DFT results

compound & symmetry & case & functional & remark & result & lab value \\
\hline
K$_4$Pt$_3$ & R$\bar{3}$m & - & r²SCAN+rVV10 & without LO-TO splitting & maximum zone-center phonon frequency (no LO-TO splitting) 205 cm^-1 & - \\
α-Mg & - & - & DFT-LDA & - & average volume per atom 21.7 Å³/atom & volume 23.79 Å³/atom (diffraction) \\
CrAlSi & P4/nmm & - & r2SCAN meta-GGA & - & density ρ 4.65 g/cm³; energy relative to competing phases 49 meV atom⁻¹; cohesive energy 4.11 eV per atom; total DOS at the Fermi energy 0.20 per eV per atom & - \\
RuGaAl & P4/mmm & - & r²SCAN+rVV10 & - & total magnetic moment per atom 0.00 μB per atom & - \\
wurtzite BeS & - & - & PET-OMAD-S (machine-learned potential) & - & modulus of rigidity (Hill average) 63.64 GPa; Hill Young's modulus E$_H$ 155.2 GPa; single-crystal elastic constant C11 183.1 GPa; single-crystal elastic constant C12 54.13 GPa; single-crystal elastic constant C13 34.84 GPa; single-crystal elastic constant C33 214.6 GPa & - \\
BiPd₂Pr & Fm3̄m, cubic & - & DFT (PBEsol) & - & formation enthalpy -0.69 eV per atom & - \\
(111) diamond surface with 2/3 ML H and 1/3 ML N coverage at a strain of −0.5% & - & - & DFT (PBEsol) & counted from the hydrogen-terminated face & additional surface stress 5.54 N/m & - \\
KTlC$_4$ & Cmmm & - & r²SCAN+rVV10 & - & frequency of the lowest-lying optic mode at the zone centre 28 cm^-1; maximum zone-center phonon frequency without the nonanalytic correction 1524 cm^-1 & - \\
Li$_3$Ag$_9$Au$_4$Te$_8$ & C2 & - & r²SCAN+rVV10 & - & density ρ 8.39 g/cm³; energy relative to competing phases 17 meV atom⁻¹ & - \\
Li$_2$BaSnS$_4$ & I$\bar{4}$2m & - & HSE06 hybrid DFT & - & computed E$_g$^dir 3.58 eV & band gap 3.07 eV (tetragonal) \\
FeP4 & C2221 & - & DFT (PBE) & - & density ρ 4.20 g/cm³; energy relative to competing phases 13 meV atom⁻¹; cohesive energy 4.16 eV per atom & density 4.22 g/cm³ (orthorhombic high-pressure (p), 298 K, X-ray density) \\
Ti$_5$ON$_4$ & I4/m & - & DFT (PBE) & - & modulus of rigidity 164 GPa; E-modulus 407 GPa & - \\
antifluorite Na$_2$Se & - & +1% (111) biaxial strain & GW (G0W0 from PBE) & - & computed lowest direct bandgap 3.477 eV & - \\
Rb$_2$Tl$_2$Al$_3$F$_{13}$ & P2/m & - & r²SCAN+rVV10 & - & density ρ 4.80 g/cm³; cohesive energy 4.83 eV per atom & - \\
LuI$_3$ & R$\bar{3}$ & - & a calculation of effective masses (r²SCAN on HSE06+D3's structure, without spin-orbit coupling) & or more & electron effective mass in the heaviest direction 50 mₑ & - \\
zincblende InSb & F$\bar{4}$3m & - & r²SCAN+rVV10 & - & formation enthalpy -0.20 eV per atom & formation enthalpy -30.5 kJ/mol (zincblende, 300 K) \\